Calculations on C14 Mn₂Hf in P6₃/mmc, no. 194 with vdW-DF2 yield a formation energy per atom of -0.26 eV atom⁻¹. Experimentally, it has a formation enthalpy of -60.9 kJ/mol, or -0.2104 eV/atom (powder, high-temperature direct synthesis calorimetry).